K3Li (Fm-3m, #225); PET-OMAD-S (machine-learned potential); volume: 56.2 Å³/atom
Ca5Si2N6 (C2/m, #12); DFT (r2SCAN); volume: 14.2 Å³/atom
B3 aluminium phosphide, +1.2% biaxial strain in the (001) plane; DFT (r2SCAN); volume: 20.7 Å³/atom
AlB5P6O24 (P-4); r²SCAN+rVV10; volume: 13.5 Å³/atom
antifluorite lithium sulphide; DFT (PBE); volume: 15.5 Å³/atom [measured: volume = 15.62 Å³/atom (diffraction)]
half-Heusler ZrCoBi; PET-OMAD-S (machine-learned potential); volume: 19.3 Å³/atom
In4PbBi5 (I-4, #82); DFT (r2SCAN); volume: 40.0 Å³/atom
InAl3P4 (I-42m, #121); DFT (PBEsol); volume: 21.5 Å³/atom
NaTi2CO2 (P-3m1, #164); DFT (r2SCAN); volume: 10.4 Å³/atom
MoPt (Pmma, #51), +0.75% biaxial strain in the (010) plane; MACE-MPA-0 (machine-learned potential); volume: 15.4 Å³/atom
hexagonal-diamond germanium, started as lonsdaleite; PET-OMAD-S (machine-learned potential); volume: 22.8 Å³/atom [measured: Ge (Fd-3m): volume = 22.63 Å³/atom (diffraction)]
L12 PdCu3, +0.8% biaxial strain in the (001) plane; CHGNet 0.3.0 (machine-learned potential); volume: 12.8 Å³/atom [measured: unstrained PdCu3 (Pm-3m): volume = 12.56 Å³/atom (diffraction)]
MnP-type FeAs (Pnma); DFT (PBE); volume: 13.5 Å³/atom [measured: volume = 13.81 Å³/atom (diffraction)]
MgFe2Co2Si3 (P-4m2, #115); DFT (r2SCAN); volume: 10.8 Å³/atom
PbSn2 (Fm-3m, #225); DFT (PBEsol); volume: 32.7 Å³/atom
BaEuBe2Si2 (P-3m1, #164); DFT (r2SCAN); volume: 22.0 Å³/atom